We ran r2SCAN on the a-SiO₂/a-HfO₂ interface with Li–Be oxide interlayer (cation ratio 75:25) (remark: a learned potential made the glass) and found that its threshold voltage shift is -0.697 V, its Δt (thickness added to the stack) is 0.983 Å and its ΔE per cation vs. crystalline oxide is -0.388 eV. We ran PET-MAD-S 1.6 (machine-learned potential) on orthorhombic ZnCd₃Se₂Te₂ (Amm2) and found that its lowest zone-centre optic mode frequency (negative when imaginary) is 31.11 cm^-1, its κl,avg (300 K) is 3.789 W m-1 K-1 and its direction-averaged lattice contribution to the thermal conductivity at room temperature with every element isotopically pure is 3.848 W m-1 K-1. When CaSc2Ru (P4/mmm) is calculated with r2SCAN, the real part of the dielectric function at 633 nm is -0.62 and the imaginary permittivity ε″ at 633 nm is 13. We ran HSE06 on tetragonal La₂MoO₆ (I4₁/acd) and found that its computed minimum direct energy gap is 4.14 eV and its bandgap calculated with spin–orbit coupling (SOC) is 4.00 eV. As measured, it has an optical gap of 3.65 eV (at an unstated temperature, by reflection spectroscopy, on a powder). We ran AM05 on orthorhombic RbNa₂P (Pmmn) (remark: doubtful: the gap is so narrow that the bands may be inverted) and found that its hole effective mass (harmonic mean over directions) is 1.215 mₑ. When monoclinic RbMoO₃Cl (P2₁/m) is calculated with MACE-MPA-0 (machine-learned potential), the volume is 24.1 A^3/atom. When tetragonal RuRh₃ (I4/mmm) is calculated with HSE06, the D(E) averaged from about 0.2 eV below to about 0.2 eV above EF is 0.827 states/eV per atom. When Dy3GaO6 (Cmc21) is calculated with r2SCAN+rVV10, the D_calc is 8.31 g/cm3 and the energy relative to competing phases is -7 meV per atom. When hexagonal Y₃MnAl₃Si₂ (P6̄2m) is calculated with r2SCAN, the elastic stiffness constant C11 is 162 GPa, the elastic stiffness constant C12 is 37.3 GPa, the elastic stiffness constant C13 is 61.0 GPa, the elastic stiffness constant C33 is 174 GPa and the elastic stiffness constant C44 is 95.2 GPa. When tetragonal TaCu₄Zn₅ (P4/mmm) is calculated with r2SCAN, the width of the hyperbolic region is 0.00 eV and the interband ε2 averaged over 800–2500 nm is 44. We ran Boltzmann equation in the hybrid HSE06 on orthorhombic La₂ZnO₄ (Pnma) and found that its relative coherence contribution to the lattice thermal conductivity at room temperature (BTE, HSE06) is 11.52 %, its max-to-min anisotropy ratio of the phonon thermal conductivity at room temperature from HSE06 BTE calculations is 1.66, its HSE06-BTE phonon thermal conductivity at room temperature, minimised over all directions is 2.62 W m-1 K-1, its average phonon linewidth-to-frequency ratio at room temperature from the Boltzmann transport equation with HSE06 is 3.78 % and its average lattice thermal conductivity at room temperature (HSE06) is 3.5 W m-1 K-1. When monoclinic YRhZn₁₁ (C2/m) is calculated with r2SCAN, the ⟨q_Bader⟩(Y) is 1.66 e, the ⟨q_Bader⟩(Rh) is -0.95 e and the ⟨q_Bader⟩(Zn) is -0.06 e. We ran r2SCAN on tetragonal LaRhAuGa₂ (P4/nmm) and found that its DOS at the Fermi level is 0.76 per eV per atom. We ran r2SCAN + spin-orbit coupling on monoclinic CuBeGaSe₃ (Cm) (remark: The undoped crystal's own electrons and holes change the coefficient by 10 μV/K or more up to 10¹⁸ per cm³ at 900 K, and the second set's often at heavier doping and lower temperature too. Those values hang on the gap, and on giving electrons and holes the same relaxation time. r2SCAN usually makes a gap too narrow. HSE06 gives these bands a gap of 1.78 eV) and found that its σ/τ in the direction of maximum conductivity at zero doping and T = 600 K is 0.00049 ×10¹⁸ per Ω m s, its σ/τ in the direction of maximum conductivity at zero doping and T = 900 K is 0.027 ×10¹⁸ per Ω m s, its electrical conductivity divided by relaxation time (undoped, second-best conducting axis, 600 K) is 0.00027 ×10¹⁸ per Ω m s, its electrical conductivity divided by relaxation time (undoped, second-best conducting axis, 900 K) is 0.013 ×10¹⁸ per Ω m s, its undoped conductivity-to-relaxation-time ratio in the third most conductive principal direction at 600 K is 0.00017 ×10¹⁸ per Ω m s and its undoped conductivity-to-relaxation-time ratio in the third most conductive principal direction at 900 K is 0.0075 ×10¹⁸ per Ω m s. When rhombohedral Mg₂ZrAu (R3̄) is calculated with r2SCAN, the total magnetic moment per atom is 0.23 μB/atom. When the point defect V_Te in tetragonal MgCd₃Te₄ (I4̄2m) is calculated with HSE06, the transition level (+2/0) above Ev is 1.12 eV and the transition level (+2/0) below Ec is 0.89 eV.